formula & space group & case & method & remark & result & measured \\
\hline
magnesium rhodium silicide (MgRhSi) & No. 62 & - & r2SCAN & - & magnetic moment 0.00 μB per atom & - \\
WMnB & Pnma & - & r2SCAN & - & density 12.99 g/cm³; energy above competing phases 4 meV/atom; cohesive energy 6.15 eV/atom; states at Fermi level 0.30 per eV per atom & - \\
perovskite KVF$_3$ & - & - & spin-polarised G0W0 from HSE06 (with PBE+U's spin-orbit coupling added) & - & splitting of the conduction edge between the spins by G0W0 from HSE06 with spin-orbit coupling 0.00 eV; band gap by G0W0 from HSE06 with spin-orbit coupling 5.73 eV; margin from the conduction edge up to the lowest empty d level by G0W0 from HSE06 with spin-orbit coupling 2.34 eV & - \\
ZrNiP & P63/mmc & - & r²SCAN, from the optical spectrum & - & plasma energy of the free electrons 4.20 eV & - \\
sodium titanium fluoride (NaTiF$_4$) & No. 14 & element: Ti & r²SCAN+U+V (U and V by linear response) & - & band gap by r2SCAN+U+V 5.20 eV & - \\
lithium copper silicide (Li$_3$Cu$_2$Si) & No. 164 & - & r²SCAN+rVV10 & - & density 3.86 g/cm³; energy above competing phases 52 meV/atom; cohesive energy 3.14 eV/atom; states at Fermi level 0.26 per eV per atom & - \\
Ti$_2$AgAl intermetallic & No. 156 & - & r²SCAN+SOC & - & volume 16.8 Å³ per atom & - \\
Na$_3$H(OH)$_2$ & No. 8 & - & r2SCAN & - & largest coupling of a longitudinal thickness vibration 6.0 %; largest longitudinal piezoelectric strain coefficient 17.6 pC/N; largest longitudinal piezoelectric stress coefficient 0.56 C/m²; largest transverse coefficient e31,f of a clamped film 0.49 C/m²; largest longitudinal piezoelectric voltage coefficient 171.5 mV m/N; largest harvesting figure e31,f²/ε 2.4 GPa & - \\
BaZn2GeSi & I4mm & - & r2SCAN & - & volume 21.0 Å³ per atom & - \\
LiBeBi intermetallic & No. 62 & - & r²SCAN+rVV10 & - & magnetic moment 0.00 μB per atom & - \\
LaRh3Ge & P4mm & (111) surface & learned potential, on a structure that it relaxed and DFT didn't & - & adsorption energy of C by a learned potential, which relaxed the structure 1.34 eV & - \\
zirconium arsenide (Zr$_3$As) & No. 62 & - & PBEsol & - & mean linear thermal expansion at 300 K in the full quasi-harmonic approximation by PBEsol 7.7 10⁻⁶/K; share of the other modes' expansion at 300 K that stiffening modes cancel, by PBEsol 0.0 %; mismatch with 8 × 10⁻⁶/K of the mean linear thermal expansion from 300 to 1000 K by PBEsol 0.1 10⁻⁶/K & - \\
KAuSn intermetallic & No. 194 & - & r2SCAN & - & density 6.07 g/cm³; cohesive energy 2.76 eV/atom; states at Fermi level 0.81 per eV per atom & - \\
neptunium rhodium arsenide (NpRh$_2$As$_2$) & No. 129 & - & PBE & - & magnetic moment 0.00 μB per atom & - \\
3C-SiC & - & biaxially strained by -3.6% in the (001) plane, cell otherwise fixed & HSE06@PBE & - & theoretical smallest direct gap 5.817 eV & unstrained SiC (3C, F-43m): smallest direct gap = 5.8 eV (X5v-X1c critical point transition, assigned with band calculation, reflectivity) \\
CsZnBi & P213 & - & PBE & - & magnetic moment 0.00 μB per atom & - \\
lanthanum bismuth nitride (La$_2$BiN) & No. 129 & - & r²SCAN+rVV10 & - & volume 27.5 Å³ per atom & - \\
LiBeN & Pmn21 & - & r²SCAN+rVV10 & - & magnetic moment 0.00 μB per atom & - \\
MoCu & P4/mmm & - & MACE-MPA-0 (machine-learned potential) & - & lowest optical phonon at the zone centre (negative if imaginary) 141.6 cm⁻¹ & - \\
sodium manganese copper arsenide (NaMn$_2$CuAs$_2$) & No. 109 & - & a study of an altermagnet's splitting in HSE06 (with r²SCAN's k-mesh correction) & from a coarse k-mesh & mean altermagnetic splitting in HSE06 0.126 eV & - \\
GaGeTe & No. 164 & - & HSE06 & - & theoretical least direct gap 1.26 eV & - \\
Hf2ZrCN2 & P3m1 & - & r2SCAN & - & lattice constant a 3.248 Å; lattice constant c 7.946 Å; density 11.17 g/cm³; mean distance to the nearest neighbour 2.259 Å & - \\
SiP2O7 & P63/m & +3% biaxial strain in the (0001) plane & PBEsol & - & energy relative to the unstrained cell 8.046 meV/atom; mean in-plane stress, positive in tension 4.067 GPa & - \\
CaGaGeH & No. 156 & - & r²SCANh & - & formation energy -0.54 eV per atom & - \\
scandium aluminum boride (Sc$_2$AlB$_2$) & No. 65 & - & r2SCAN & - & density 3.41 g/cm³; cohesive energy 5.50 eV/atom; states at Fermi level 0.26 per eV per atom & - \\
Pd3Cu3Sn2 & P-6m2 & on the lattice of Ni3Cu3Sn2 & PBEsol & - & phonon-limited resistivity at 300 K 7.4 μΩ cm & - \\
antifluorite Li2Se & Fm-3m & - & PBEsol & - & bulk modulus 35 GPa & - \\
KNb3O8 & P21/m & - & r²SCAN+rVV10 & - & density 4.03 g/cm³; cohesive energy 6.54 eV/atom & - \\
Zn2InSi2As5 & C2221 & - & r²SCAN+rVV10 & - & theoretical Kane energy of the transition across the least direct gap 9.63 eV & - \\
diamond cubic Sn & - & - & PBEsol & - & density of states within about 0.4 eV of the Fermi level 0.088 states/eV per atom; highest zone-centre vibration of the computed cell 182.6 cm⁻¹ & - \\
rubidium gallium chloride (RbGaCl$_4$) & No. 62 & - & r²SCAN+rVV10 & - & volume 29.5 Å³ per atom & volume = 30.68 Å³/atom (293 K, diffraction) \\
Ga2SeS & C2/m & sheet, 2 layers & r²SCAN+D3(BJ) & - & cleavage energy 0.27 J/m² & - \\